Simulation summary

- monoclinic Y₄SbAsSe₂ (space group P2/m): r2SCAN+rVV10 E_hull 22 meV/atom, cohesive energy of the solid 5.43 eV/atom, electronic DOS g(EF) 0.36 per eV per atom, γ_bare 6.80 mJ/(mol K²), density ρ 5.81 g/cm3, formation energy per atom including spin-orbit coupling -1.853 eV/atom
- HfTi8 (space group I4/mmm): r²SCAN E_hull 104 meV/atom, cohesive energy of the solid 4.77 eV/atom, electronic DOS g(EF) 1.55 per eV per atom, γ_bare 32.76 mJ/(mol K²), density ρ 5.78 g/cm3, formation energy per atom including spin-orbit coupling 0.095 eV/atom
- Na4NiO4 (space group P-1): r2SCAN+U, quasi-harmonic to first order, at constant pressure, with the electrons' part, if any CP (r²SCAN+U, T = 300 K) 193.5 J/(mol K)
- hexagonal NbRhGa (space group P-6m2): r²SCAN E_hull 54 meV/atom, cohesive energy of the solid 5.48 eV/atom, electronic DOS g(EF) 0.41 per eV per atom, γ_bare 2.91 mJ/(mol K²), density ρ 9.63 g/cm3
- tetragonal La₂NiZnC (space group P4/mmm): r²SCAN E_hull 54 meV/atom, cohesive energy of the solid 4.60 eV/atom, electronic DOS g(EF) 0.75 per eV per atom, γ_bare 8.90 mJ/(mol K²), density ρ 6.50 g/cm3
- monoclinic LiSr₂Be(B₂O₅)(BO₃) (space group P2₁/c): r²SCAN lattice vibrational entropy at 50 K 18 J/(mol K), lattice vibrational entropy at 100 K 63 J/(mol K), lattice vibrational entropy at 200 K 158 J/(mol K), lattice vibrational entropy at 298 K 240 J/(mol K), lattice vibrational entropy at 600 K 432 J/(mol K), lattice vibrational entropy at 1000 K 602 J/(mol K)
- rhombohedral TlPbCo₂Br₈ (space group R-3): r2SCAN+U+rVV10 E_hull 120 meV/atom, electronic DOS g(EF) 0.66 per eV per atom, γ_bare 18.6 mJ/(mol K²), density ρ 5.25 g/cm3, formation energy per atom including spin-orbit coupling -0.627 eV/atom
- orthorhombic ZrHfTiO (space group Immm): PBEsol+DMFT electronic specific-heat coefficient γ 5.544 mJ/(mol K²)
- Nb2Fe3Pt3 (space group Pmmm): PBEsol+DMFT electronic specific-heat coefficient γ 65.104 mJ/(mol K²)
- Cu2CrS4 (space group P-42m): r2SCAN+rVV10 Cv (T = 50 K) 35.7 J/(mol K), Cv (T = 100 K) 79.1 J/(mol K), Cv (T = 200 K) 130.9 J/(mol K), Cv (T = 298 K) 151.2 J/(mol K), Cv (T = 600 K) 168.0 J/(mol K), Cv (T = 1000 K) 172.2 J/(mol K)
- trigonal Rh₂Pt (space group P-3m1): PBEsol+DMFT electronic specific-heat coefficient γ 12.951 mJ/(mol K²)
- cubic LiSr₄Rh₃H₁₂ (space group Im-3m): r²SCAN E_hull 19 meV/atom, cohesive energy of the solid 3.27 eV/atom, electronic DOS g(EF) 0.22 per eV per atom, γ_bare 10.4 mJ/(mol K²), density ρ 5.15 g/cm3
- Mg4Zn3 (space group P63/m): r²SCAN E_hull 68 meV/atom, cohesive energy of the solid 1.65 eV/atom, electronic DOS g(EF) 0.26 per eV per atom, γ_bare 4.27 mJ/(mol K²), density ρ 3.84 g/cm3
- tetragonal Zr₄TiZn (space group P4/mmm): PBEsol+DMFT electronic specific-heat coefficient γ 20.058 mJ/(mol K²)
- orthorhombic HfTa₅W₆ (space group Immm): r²SCAN E_hull 78 meV/atom, cohesive energy of the solid 7.87 eV/atom, electronic DOS g(EF) 0.86 per eV per atom, γ_bare 24.2 mJ/(mol K²), density ρ 17.78 g/cm3, formation energy per atom including spin-orbit coupling -0.031 eV/atom
- trigonal Mn₂Co₃Ge (space group P-3m1): r²SCAN E_hull 19 meV/atom, cohesive energy of the solid 4.31 eV/atom, electronic DOS g(EF) 0.45 per eV per atom, γ_bare 6.42 mJ/(mol K²), density ρ 8.66 g/cm3
- orthorhombic NbRhIn (space group Immm): r²SCAN E_hull 58 meV/atom, cohesive energy of the solid 5.11 eV/atom, electronic DOS g(EF) 0.39 per eV per atom, γ_bare 2.79 mJ/(mol K²), density ρ 10.03 g/cm3
- Ca2AuZn2As3 (space group P63/mmc): r²SCAN E_hull 23 meV/atom, cohesive energy of the solid 3.25 eV/atom, electronic DOS g(EF) 0.03 per eV per atom, γ_bare 0.56 mJ/(mol K²), density ρ 6.05 g/cm3, formation energy per atom including spin-orbit coupling -0.858 eV/atom
- trigonal Ba₂SrS₃ (space group P-3m1): r²SCAN softest optical mode frequency at q = 0 (negative if unstable) 66.84 1/cm, directionally averaged linear coefficient of thermal expansion (CTE) at 300 K 12.79 ppm/K, basal-plane linear expansion coefficient α⊥ at 300 K 12.78 ppm/K, linear thermal expansion coefficient parallel to the c axis at 300 K 12.80 ppm/K, macroscopic Grüneisen parameter at 300 K 1.415, Cp(300 K) 145.74 J/(mol K)
- C40 TiSi₂ (space group P6₂22): PBEsol+DMFT electronic specific-heat coefficient γ 3.159 mJ/(mol K²) [observed: TiSi2 (Fddd): Sommerfeld coefficient = 3.36 mJ/(mol K²) (from 1.6 to 22 K, from the heat capacity, on a single crystal)]
- beta-CaCr₂O₄: r2SCAN+U lattice vibrational entropy at 50 K 2.1 J/(mol K), lattice vibrational entropy at 100 K 14.0 J/(mol K), lattice vibrational entropy at 200 K 58.1 J/(mol K), lattice vibrational entropy at 298 K 102.9 J/(mol K), lattice vibrational entropy at 600 K 206.5 J/(mol K), lattice vibrational entropy at 1000 K 291.2 J/(mol K) [observed: CaCr2O4 (orthorhombic): standard entropy = 121 J/(mol K)]
- tetragonal LaCo₂Si₂ (space group I4/mmm), using the LaOs₂Si₂ cell parameters: PBEsol+DMFT electronic specific-heat coefficient γ 25.720 mJ/(mol K²)
- tetragonal Co₃NiCu₂ (space group P4mm): PBEsol+DMFT electronic specific-heat coefficient γ 65.40 mJ/(mol K²)
- HfZr2Pt2 (space group P4/mbm): r²SCAN E_hull 69 meV/atom, cohesive energy of the solid 6.74 eV/atom, electronic DOS g(EF) 1.05 per eV per atom, γ_bare 12.30 mJ/(mol K²), density ρ 12.63 g/cm3, formation energy per atom including spin-orbit coupling -0.922 eV/atom